Calculated properties

formula	symmetry	system	method	remark	result	expt.
chalcopyrite copper gallium telluride	-	H at an interstitial site	r2SCAN+rVV10 with HSE06 band edges	-	zero-phonon line (ZPL) for hole capture at q = 0 0.73 eV	-
yttrium iridium germanide (Y₄IrGe₃)	Pmm2	-	DFT (r2SCAN)	-	average Bader volume of Y 16.5 Å³; average Bader volume of Ir 31.3 Å³; average Bader volume of Ge 27.7 Å³	-
C49 TiSi2	Cmcm	-	DFT (r2SCAN)	-	atomic volume 14 Å^3/atom	TiSi2 (Fddd): volume 14.14 Å³/atom (diffraction)
In₃AsSe₂S	Pmn2₁	-	r2SCAN+rVV10 and r2SCAN	-	maximum TSM electromechanical coupling k² 4.4 %; maximum effective transverse piezoelectric coefficient e31,f 0.26 C m⁻²; highest piezoelectric harvester figure of merit 0.74 GPa	-
paraelectric antimony sulfoiodide	-	-	vdW-DF-cx	-	elastic tensor component C33 33.7 GPa; elastic tensor component C44 26.0 GPa	-
Ba₂Ru₂Ge₂C	C2/m	-	DFT (r2SCAN)	-	Vzz(Ba) -4.21 ×10²¹ V/m²; EFG asymmetry parameter η at the Ba site 0.79; unsigned quadrupole coupling constant (QCC) of Ba 24.0 MHz; highest NQR transition frequency for Ba 13.2 MHz; Vzz(Ru) 3.87 ×10²¹ V/m²; EFG asymmetry parameter η at the Ru site 0.86	-
magnesium zirconium titanium oxide (Mg₂ZrTiO₆)	R3	-	HSE06+BSE	-	binding energy of the lowest Q = 0 exciton 1.025 eV; E_opt (first bright exciton) 4.370 eV; 589 nm refractive index with excitonic contributions included 2.167	-
(001) intermetallic BaIrZnGa₂ surface	P4/mmm	outermost layer half a plane of BaZn, subsurface IrGa₂	DFT (r2SCAN)	-	outward relaxation of surface Ba atoms relative to the slab center 0.02 Å; outward relaxation of surface Zn atoms relative to the slab center 0.07 Å	-
Sb₂F₇	P2₁/m	p-type conduction	r2SCAN + spin-orbit coupling	-	thermoelectric power at 900 K and a carrier density of 1e+18 cm⁻³ 772 μV K⁻¹; thermoelectric power at 900 K and a carrier density of 1e+19 cm⁻³ 574 μV K⁻¹; thermoelectric power at 900 K and a carrier density of 1e+20 cm⁻³ 377 μV K⁻¹; thermoelectric power at 900 K and a carrier density of 1e+21 cm⁻³ 190 μV K⁻¹	-
monoclinic hafnium oxide	P2₁/c	substitutional Sn impurity at the Hf site complexed with a substitutional C impurity at the O site	PBE0	-	(2+/4+) CTL above the VBM 2.85 eV; (2-/2+) CTL above the VBM 3.40 eV	-
orthorhombic TiSi(110) on orthorhombic Sc₂S₃(001)	-	-	r2SCAN+rVV10	this method failed a lab check: work of separation	work of separation 1.32 J/m2	-
calcium chromium niobium nitride (CaCrNb₂N₄)	Cmcm	-	DFT (r2SCAN)	-	heat of formation -1.1 eV/atom	-
(0001) CdSb₂Se₂S₂ surface	R3̄m	-	r2SCAN+rVV10	-	valence band maximum below the vacuum level 5.4 eV	-
intermetallic ScPdZn	Cmcm	-	phonons alone in r2SCAN, at 300 K	-	r2SCAN electron mean free path at 300 K 8.0 nm	-
intermetallic La₃Pb	Pm3̄m	-	DFT (r2SCAN)	-	calculated density 7.88 g/cm3; ΔE vs. competing phases 14 meV atom⁻¹; cohesive energy 4.14 eV/atom; density of states at the Fermi energy 1.10 per eV per atom	-
azurite Cu₃(CO₃)₂(OH)₂	-	-	DFT (r2SCAN)	-	phonon free energy at 50 K 126 meV atom⁻¹; phonon free energy at 100 K 124 meV atom⁻¹; phonon free energy at 200 K 117 meV atom⁻¹; phonon free energy at 298 K 103 meV atom⁻¹; phonon free energy at 600 K 33 meV atom⁻¹; phonon free energy at 1000 K -107 meV atom⁻¹	-